| Compound | Space group | Case | Theory | Remark | Result | experiment |
|---|---|---|---|---|---|---|
| ordered Hg0.25Zn0.75Se | Pmn21, No. 31 | - | r²SCAN | - | thermal expansion contribution to the band gap temperature coefficient at 300 K -0.03 meV/K; band gap shift due to zero-point lattice expansion -11 meV; implicit (lattice dilation) shift of Eg at 300 K from its static-lattice value -13 meV | - |
| Mo3B2 (molybdenum boride) | P4/mbm, No. 127 | - | r²SCAN | - | u_rms of Mo along c at 298 K 0.050 Å; rms thermal displacement of Mo atoms normal to the c axis at 298 K 0.051 Å; u_rms of B along c at 298 K 0.064 Å; rms thermal displacement of B atoms normal to the c axis at 298 K 0.065 Å | - |
| Nb-V-W compound Nb4VW3 | Pmmm, No. 47 | - | r²SCAN | - | EFG Vzz (V) -0.43 ×10²¹ V/m²; η of the EFG at V 0.08; V quadrupolar coupling magnitude 0.539 MHz; highest-frequency V NQR line 0.115 MHz | - |
| AcAuO2 (actinium gold oxide) | R-3m, No. 166 | - | r²SCANh | without LO-TO splitting | highest-frequency Γ mode without LO–TO splitting 639 cm-1 | - |
| CrB-type HfNi | - | - | r²SCAN | without LO-TO splitting | highest-frequency Γ mode without LO–TO splitting 228 cm-1 | - |
| ScRhPtSn | I-4m2 | - | r²SCAN | - | unit-cell parameter a 4.208 Å; c 7.616 Å | - |
| LaPdAs (lanthanum palladium arsenide) | P63/mmc, No. 194 | - | r²SCAN | - | EFG Vzz (La) -0.26 ×10²¹ V/m²; η of the EFG at La 0.00; La quadrupolar coupling magnitude 1.29 MHz; highest-frequency La NQR line 0.276 MHz; EFG Vzz (As) -8.29 ×10²¹ V/m²; η of the EFG at As 0.00 | - |
| Ca2Zr3O8 | C2/m | interstitial H, in the growth that favours it most | r²SCAN with HSE06 band edges | - | charge-state +1 formation energy (EF at the VB maximum) -2.60 eV; charge-state -1 formation energy (EF at the VB maximum) 5.95 eV | - |
| Rb2PbCl6 (rubidium lead chloride) | Fm-3m, No. 225 | - | MS-B86bl | - | V/N 35.9 Å³ per atom | volume 29.46 Å³/atom (diffraction) |
| TiB(001) covered by W2C(111) | - | - | r²SCAN+rVV10 | - | ideal work of separation (W_sep) 5.43 J m-2; shortest distance across the interface 1.74 Å; ΔΦ (W2C relative to TiB) 0.88 eV | - |
| Y6AuSe3S2 | C2/m, No. 12 | - | r²SCAN | - | energy width ΔE of the hyperbolic window 0.00 eV; average interband dielectric loss factor ε″ over the 800–2500 nm band 28 | - |
| HfNbO3N | P21, No. 4 | - | HSE | - | E_f -2.68 eV/atom | - |
| Zr2Ni3Sn2 | R3m | - | r²SCAN | - | electron occupation of the 4d subshell per zirconium atom 3.2; Zr 4d-band center vs. EF (occupied states) -2.69 eV; electron occupation of the 3d subshell per nickel atom 8.9; Ni 3d-band center vs. EF (occupied states) -2.13 eV; electron occupation of the 5s subshell per tin atom 1.3; Sn 5s-band center vs. EF (occupied states) -8.48 eV | - |
| PdRuF6 (palladium ruthenium fluoride) | R-3, No. 148 | ε_biax = -1% in the (0001) plane | r²SCAN | doubtful: two programs disagree under PBEsol | magnetization M 0.00 μ_B/atom | - |
| Zr-Nb-In compound ZrNb5In2 | P-4m2, No. 115 | - | r²SCAN+rVV10 | - | shear modulus 22 GPa; Young's modulus (Y) 63 GPa | - |
| GaS (gallium sulfide) | P-6m2, No. 187 | - | r²SCAN+rVV10 and r²SCAN | - | ν of the strongest IR band 295 cm-1; absolute infrared intensity of the most intense band 427 km/mol; IR intensity summed over all modes 496 km/mol; highest infrared-active longitudinal optical mode frequency 359 cm-1 | - |